DFT results

When Ag2S2SiTe2Zn (C2) is calculated with HSE06, the computed band gap is 1.66 eV. We ran optB88-vdW on CoIn2 (I4/mcm) and found that its computed band gap is 0.00 eV. When AuGe2In3Sr3(10-10) surface (P-62m) (thickness t = 19.6 Å) is calculated with HSE06, the computed band gap is 0.00 eV. When PtNi6Cu (P4/mmm) is calculated with HSE12, the computed band gap is 0.00 eV. We ran r2SCAN on LiSTeY (R-3m) and found that its computed band gap is 2.32 eV. When RbGeO (I4/mmm) is calculated with HSE06, the computed band gap is 0.00 eV. When marcasite-type OsP2 (Pnnm) is calculated with HSE06, the computed band gap is 1.41 eV. In experiments on OsP2 (Pnnm), the band gap is 1.2 eV (powder, 300 K, optical reflectance). When NaAlO2 (Pna21) is calculated with HSE06, the computed band gap is 5.68 eV. When CaCuSbSe3 (P21/m) is calculated with HSE06, the computed band gap is 1.42 eV. We ran HSE06 on I3K3O2Rb4 (Immm) and found that its computed band gap is 2.07 eV. When Al2Ca2O5 (Fmmm) is calculated with GW (G0W0@r2SCAN), the computed band gap is 6.29 eV. We ran HSE06 on ClGa2ITe2 (Cm) and found that its computed band gap is 1.58 eV. When BrClO2Y2 (P4mm) is calculated with PBEsol, the computed band gap is 4.54 eV. We ran PBEsol on phi-AgIn2 and found that its computed band gap is 0.00 eV. In the lab, AgIn2 (I4/mcm) shows a band gap of 0 eV (C16, a metal, no gap). We ran HSEsol+SOC on In2GeF4 (I4/mmm) and found that its computed band gap is 1.66 eV. We ran HSE06 on GeS2Sr2Te2 (P2_1/m) and found that its computed band gap is 1.07 eV. When Ag2HgS2SnTe2 (C2) is calculated with HSE06, the computed band gap is 0.65 eV. When CsInTe2 (C2/c) is calculated with B3LYP, the computed band gap is 2.32 eV. When CsInTe2 (I4/mcm) is measured, the band gap is 2.16 eV. We ran HSE06 on AlBN2 (I-42d) and found that its computed band gap is 4.17 eV. We ran r2SCAN on CoPdRhS4 (Imma) and found that its computed band gap is 0.00 eV. We ran HSE06 on AgSbTe (Pnma) and found that its computed band gap is 0.15 eV. We ran MS2 on KScSeTe (R3m) and found that its computed band gap is 1.22 eV. When AlGaSb2 (R3m) is calculated with DD-r2SCANH with spin-orbit coupling, the computed band gap is 0.78 eV. We ran HSE06 on K2PtS15 (Cc) and found that its computed band gap is 2.66 eV.